Calculated properties

trigonal RbCuGa₂Cl₈ in P3̄
functional: HSE06
calculated band gap: 3.63 eV

tetragonal MgSnBi₂ in I4̄2d
functional: HSE06
calculated band gap: 0.00 eV

orthorhombic RbBa₂TaO₅(100) surface in Immm, 4.0 Å slab
functional: r²SCAN
calculated band gap: 2.78 eV

La3TiSe6 in Cmc21
functional: r2SCAN+rVV10
calculated band gap: 0.43 eV

orthorhombic In₂MoSbO₈ in Cmmm
functional: GW (G0W0@r2SCAN)
calculated band gap: 2.48 eV

orthorhombic Bi₂Mg₁₀Te₇ in Imm2
functional: r2SCAN+rVV10
calculated band gap: 1.95 eV

rhombohedral GaSb₃STe₅ in R3m
functional: optB88-vdW
calculated band gap: 0.00 eV

triclinic C₂₁H₂₃NO₅S in P1
functional: HSE06
calculated band gap: 4.06 eV

MgO, uniaxial strain ε = +2% along [001]
functional: evGW0@r2SCAN
calculated band gap: 8.00 eV
expt.: unstrained MgO (Fm-3m): band gap = 7.8 eV (direct)

weberite-type La₃TaO₇
functional: HSE06
calculated band gap: 5.03 eV
expt.: band gap = 4.6 eV (orthorhombic weberite)

orthorhombic KTl₂Cl₃ in Immm
functional: HSE06
calculated band gap: 3.85 eV

tetragonal Hf₂Ga₅ in P4/mbm
functional: r²SCAN
calculated band gap: 0.00 eV

tetragonal EuAgSeF in P4/nmm, uniaxial strain ε = +2% along [110]
functional: PBEsol+U
calculated band gap: 0.49 eV
expt.: unstrained EuAgSeF (P4/nmm): band gap = 2.11 eV (powder, diffuse reflectance spectroscopy)

monoclinic NaRhF₄ in P2₁/c
functional: HSE06
calculated band gap: 3.17 eV

orthorhombic LiAgHgCl₄ in Imma
functional: HSE06
calculated band gap: 2.47 eV

monoclinic Sr₃As₁₄ in P2₁/c
functional: HSE06
calculated band gap: 1.63 eV

orthorhombic Cu₅Ge in Cmmm
functional: PBEsol
calculated band gap: 0.00 eV

tetragonal Cs₂EuMgSb₂ in P4̄m2
functional: HSE06
calculated band gap: 1.54 eV

tetragonal CuAlSnSe₄ in I4̄
functional: HSE06
calculated band gap: 1.59 eV
expt.: CuAlSnSe4 (tetragonal): band gap = 1.9 eV

monoclinic Mg₂Hg₂RuO₆ in C2/m
functional: HSE06
calculated band gap: 2.28 eV

rhombohedral Lu₂Zr₁₁C₁₂ in R3̄m
functional: r²SCAN
calculated band gap: 0.00 eV

TiRh2Ge in I4/mmm
functional: LDA (VWN)
calculated band gap: 0.00 eV

CoCu5 in P2/m
functional: TM
calculated band gap: 0.00 eV

cubic BePb₃S₄ in P4̄3m
functional: HSE06
remark: doubtful
calculated band gap: 0.36 eV